{"compound": "ScPO4", "space_group": "C222_1", "method": "DFT (r2SCAN)", "volume [Å³ per atom]": 21.6, "experiment": "ScPO4 (I41/amd): volume = 10.50 Å³/atom (diffraction)"}
{"compound": "Ca2AuGa", "space_group": "Amm2", "method": "DFT (r2SCAN)", "stiffness coefficient c11 [GPa]": 61.0, "stiffness coefficient c12 [GPa]": 41.2, "stiffness coefficient c13 [GPa]": 49.2, "stiffness coefficient c22 [GPa]": 41.7, "stiffness coefficient c23 [GPa]": 34.3, "stiffness coefficient c33 [GPa]": 59.5}